Simulation summary

Q: What does r2SCAN+rVV10 give for hexagonal Nb₃Te₄(101̄0)/rhombohedral B(011̄2) (remark: this method failed a lab check: work of separation)?
A: The work per unit area to separate the interface into two free surfaces is 1.83 J/m².

Q: What does r2SCAN+rVV10 give for TbHICl [R3m]?
A: The ΔEf is -1.76 eV per atom.

Task: estimate the r²SCAN result for SrCa₂WN₄ [Pbca].
Answer: principal component of the electric field gradient at the strontium site -5.77 ×10²¹ V/m², ηQ(Sr) 0.63, Sr quadrupolar coupling constant CQ (absolute value) 42.5 MHz, highest Sr NQR frequency 6.85 MHz, principal component of the electric field gradient at the tungsten site -5.11 ×10²¹ V/m² and ηQ(W) 0.99

Task: estimate the r2SCAN+rVV10 result for C₁₇H₁₃ClCuN₂O₆ [P1̄].
Answer: μ_Cu 0.65 μB

Task: estimate the r2SCAN+rVV10 result for Ag₂GaAlTe₄ [I4̄].
Answer: bulk modulus 50 GPa

Task: estimate the r2SCAN+U result for CoPt₂O₆ [P3̄1m] (evaluated at temperature T = 300 K) (remark: metallic, and in good metals electrons carry most of the heat; the lattice part leaves out scattering by electrons, so may be too high).
Answer: κL,a 26 W/(m K), b-axis lattice thermal conductivity 26 W/(m K) and κph ∥ c 9.5 W/(m K)

Experimentally, FeWO4 (P2/c) has a volume of 11.26 Å³/atom (diffraction).
Task: estimate the r2SCAN+U result for ferberite (iron tungstate).
Answer: volume 11.3 A^3/atom

Task: estimate the r²SCAN result for the 119Sn Mössbauer spectrum of NbNi₉Sn₂ [P4/mmm].
Answer: δ(Sn) relative to CaSnO₃ or SnO₂ 1.36 mm/s, QS(Sn) -0.09 mm/s, principal component of the electric field gradient at the tin site 1.09 ×10²¹ V/m² and ηQ(Sn) 0.00

Task: estimate the r²SCAN result for Ti₂Co₂Sn [Cmmm].
Answer: magnitude of the Ti spin magnetic moment with spin-orbit coupling 0.18 μB and magnitude of the Co spin magnetic moment with spin-orbit coupling 0.90 μB

Q: What does r2SCAN+rVV10 give for RbGa(NH2)4 [P4/n]?
A: The Ga quadrupolar coupling constant CQ (absolute value) is 6.31 MHz, the highest Ga NQR frequency is 3.16 MHz, the principal component of the electric field gradient at the nitrogen site is -6.62 ×10²¹ V/m², the ηQ(N) is 0.52, the N quadrupolar coupling constant CQ (absolute value) is 3.27 MHz and the highest N NQR frequency is 2.87 MHz.

Task: estimate the r²SCAN result for AgAu₁₄Ge [Amm2].
Answer: 4p orbital population per Ge atom (occupied states) 2.9 and normalized first moment of the occupied Ge 4p projected density of states about EF -4.09 eV

Task: estimate the r²SCAN result for a dilute Cu solute in W3B2C2 [P63/mmc].
Answer: E_sol(Cu) 2.76 eV, ΔH_sol(Cu) at saturation 2.76 eV, relaxation volume of the Cu solute -0.8 Å^3 and excess of the dissolution enthalpy at saturation over its element-referenced value 0.00 eV

Q: What does r2SCAN+rVV10 give for AuSnTe [Pmn2₁]?
A: The volume is 26.8 A^3/atom.

Task: estimate the r2SCAN shifted to the HSE06 gap result for monazite europium phosphate.
Answer: RI (long-wavelength limit) 1.91, ε∞ 3.65, real refractive index (589 nm) 2.02, long-wavelength Δn 0.114, birefringence (λ = 589 nm) 0.160 and Vd 6.8

Q: What does r2SCAN+rVV10 give for ScZr₅CuTe₂ [Amm2]?
A: The total magnetic moment per atom is 0.00 μB/atom.

Q: What does r²SCAN give for HoAlGe [Cmcm]?
A: The 5d orbital population per Ho atom (occupied states) is 2.3, the normalized first moment of the occupied Ho 5d projected density of states about EF is -2.49 eV, the 3p orbital population per Al atom (occupied states) is 2.0, the normalized first moment of the occupied Al 3p projected density of states about EF is -4.00 eV, the 4s orbital population per Ge atom (occupied states) is 1.3 and the normalized first moment of the occupied Ge 4s projected density of states about EF is -8.82 eV.

Q: What does HSE06 give for TiTaMoO6 [P-31c]?
A: The size of the largest magnetic moment inside any molybdenum atomic sphere is 1.79 μB.

Q: What does r2SCAN+rVV10 with HSE06 band edges give for orthorhombic RuSb₂(010) covered by orthorhombic CrB₄(100) (remark: this method failed a lab check: a barrier's change between two metals on one substrate)?
A: The Schottky barrier to the conduction band is -0.08 eV and the Schottky barrier to the valence band is 0.60 eV.

Q: What does r2SCAN + SOC give for holes in RbOH·H2O [Cmc21] (remark: The holes are so heavy that they may hop rather than move in bands, which the calculation assumes)?
A: The peak thermoelectric power factor per relaxation time at room temperature is 17 ×10¹⁰ W/(m K² s), the peak thermoelectric power factor per relaxation time at 600 K is 16 ×10¹⁰ W/(m K² s) and the peak thermoelectric power factor per relaxation time at 900 K is 15 ×10¹⁰ W/(m K² s).

Q: What does r²SCAN give for Ti₃MnFe₂ [P4/mmm]?
A: The ΔEf is -0.20 eV per atom.

Task: estimate the r²SCAN result for Ta₄Mn [I4/m].
Answer: volume 16.6 A^3/atom

Task: estimate the HSE06 + SOC result for hole carriers in orthorhombic inverse perovskite Ca₃GeO [Pnma].
Answer: S at carrier concentration 1e+18 cm⁻³ and T = 900 K 332 uV/K, S at carrier concentration 1e+19 cm⁻³ and T = 900 K 356 uV/K, S at carrier concentration 1e+20 cm⁻³ and T = 900 K 189 uV/K and S at carrier concentration 1e+21 cm⁻³ and T = 900 K 76 uV/K

Q: What does r²SCAN give for NaCaTlPb [F4̄3m]?
A: The interband contribution to ε2 at 3 eV is 2.5 and the interband contribution to ε2 at 5 eV is 2.9.

Q: What does HSE06 give for MgGeSe3 [P21/m]?
A: The theoretical smallest valence-to-conduction band separation at the same k-point is 1.38 eV and the theoretical E_gap with SO coupling is 1.37 eV.